Simulation summary

[HSE06 hybrid DFT] C12H12Br2CdN2 (C2/c, monoclinic): calculated E_g (direct) = 3.46 eV, calculated E_g (with SOC) = 3.42 eV
[r2SCAN+rVV10] TiSF (Pmmn, orthorhombic): calculated E_g (direct) = 0.35 eV
[HSE06 hybrid DFT] K2ErBiTe4 (P2/m, monoclinic) (remark: 4f levels left out): calculated E_g (direct) = 2.24 eV
[r2SCAN+rVV10] K2GaP2 (P21/c, monoclinic): calculated E_g (direct) = 1.49 eV
[HSE06 hybrid DFT] Mn4OF6 (P42/nmc): calculated E_g (direct) = 4.11 eV
[HSE06 hybrid DFT] Ba3NdIrO6 (R-3c, rhombohedral) (remark: 4f levels left out): calculated E_g (direct) = 3.10 eV, calculated E_g (with SOC) = 2.91 eV, calculated lowest direct bandgap including spin-orbit interaction = 2.92 eV
[HSE06 hybrid DFT] MgHg2CdSe4 (I-42m, tetragonal): calculated E_g (direct) = 1.13 eV
[HSE06 hybrid DFT] YTa3O9 (P21/m, monoclinic): calculated E_g (direct) = 5.09 eV, calculated E_g (with SOC) = 4.89 eV
[HSE06 hybrid DFT] Al(OH)F2 (I41/amd): calculated E_g (direct) = 7.64 eV, ρ = 2.31 g/cm³, decomposition energy (negative if stable) = 7 meV per atom
[HSE06 hybrid DFT] Cs2NaAcI6 (Fm-3m, cubic): calculated E_g (direct) = 4.65 eV, calculated E_g (with SOC) = 4.39 eV, calculated lowest direct bandgap including spin-orbit interaction = 4.39 eV
[r2SCAN+rVV10] Na2HgCl4 (Cmmm): calculated E_g (direct) = 2.89 eV, calculated E_g (with SOC) = 2.86 eV
[r2SCAN+rVV10] KCu2InCl8 (P-1, triclinic): calculated E_g (direct) = 1.20 eV
[HSE06 hybrid DFT] C30H22Fe2N4O4 (P-1, triclinic): calculated E_g (direct) = 4.76 eV, calculated E_g (with SOC) = 4.72 eV
[HSE06 hybrid DFT] RbBiCl14 (P1, triclinic): calculated E_g (direct) = 3.72 eV, calculated E_g (with SOC) = 3.66 eV, calculated lowest direct bandgap including spin-orbit interaction = 3.66 eV
[HSE06 hybrid DFT] CuSnAsSe3 (P21/m, monoclinic): calculated E_g (direct) = 0.84 eV, calculated E_g (with SOC) = 0.75 eV, calculated lowest direct bandgap including spin-orbit interaction = 0.81 eV
[HSE06 hybrid DFT] InPaO3 (Pm-3m): calculated E_g (direct) = 3.21 eV, calculated E_g (with SOC) = 3.17 eV, ρ = 7.88 g/cm³, decomposition energy (negative if stable) = 167 meV per atom
[r2SCAN+rVV10] Rb2AgTaTe4 (Fddd, orthorhombic): calculated E_g (direct) = 1.71 eV, calculated E_g (with SOC) = 1.61 eV
[HSE06 hybrid DFT] BiZnFeO5 (P21/c, monoclinic): calculated E_g (direct) = 1.76 eV, calculated E_g (with SOC) = 1.63 eV
[HSE06 hybrid DFT] C6H2CaO4S (Pbcm, orthorhombic): calculated E_g (direct) = 3.69 eV, calculated E_g (with SOC) = 3.67 eV
[r2SCAN meta-GGA] LiCuPdO4 (Imma, orthorhombic): calculated E_g (direct) = 0.84 eV
[HSE06 hybrid DFT] Ni(VO)2(PO4)2·4H2O (I4/m, tetragonal): calculated E_g (direct) = 4.04 eV
[HSE06 hybrid DFT] La2ZnHfO6 (R-3, rhombohedral): calculated E_g (direct) = 5.98 eV, calculated E_g (with SOC) = 5.93 eV, calculated lowest direct bandgap including spin-orbit interaction = 5.95 eV
[HSE06 hybrid DFT] CsKPo (P4/nmm, tetragonal): calculated E_g (direct) = 2.20 eV, calculated E_g (with SOC) = 1.54 eV, calculated lowest direct bandgap including spin-orbit interaction = 1.54 eV
[r2SCAN+U] Tl3Cu2CdF9 (C2): calculated E_g (direct) = 2.55 eV, calculated E_g (with SOC) = 2.52 eV
[HSE06 hybrid DFT] Cs2NpI4Cl2 (C2/m, monoclinic): calculated E_g (direct) = 2.45 eV
[HSE06 hybrid DFT] C6H8N2O2S2 (P21/c, monoclinic): calculated E_g (direct) = 4.02 eV, calculated E_g (with SOC) = 3.96 eV
[r2SCAN+rVV10] Cs5As2At (I4/mcm, tetragonal): calculated E_g (direct) = 0.59 eV, calculated E_g (with SOC) = 0.35 eV, calculated lowest direct bandgap including spin-orbit interaction = 0.58 eV
[HSE06 hybrid DFT] MgPtPuO6 (P-31c, trigonal): calculated E_g (direct) = 2.35 eV
[QSGW] BiTeCl (bismuth tellurium chloride) (P63mc, hexagonal), on the r2SCAN+rVV10 structure: calculated E_g (direct) = 2.36 eV [lab value: band gap 0.7 eV (polar hexagonal layered, optical spectroscopy)]
[HSE06 hybrid DFT] Mn3VO6 (Cmc21, orthorhombic): calculated E_g (direct) = 3.04 eV
[HSE06 hybrid DFT] Mn3TiP6Te2O24 (R3): calculated E_g (direct) = 2.89 eV, calculated E_g (with SOC) = 2.68 eV
[HSE06 hybrid DFT] Ca3Y4F18 (I-43m, cubic): calculated E_g (direct) = 9.86 eV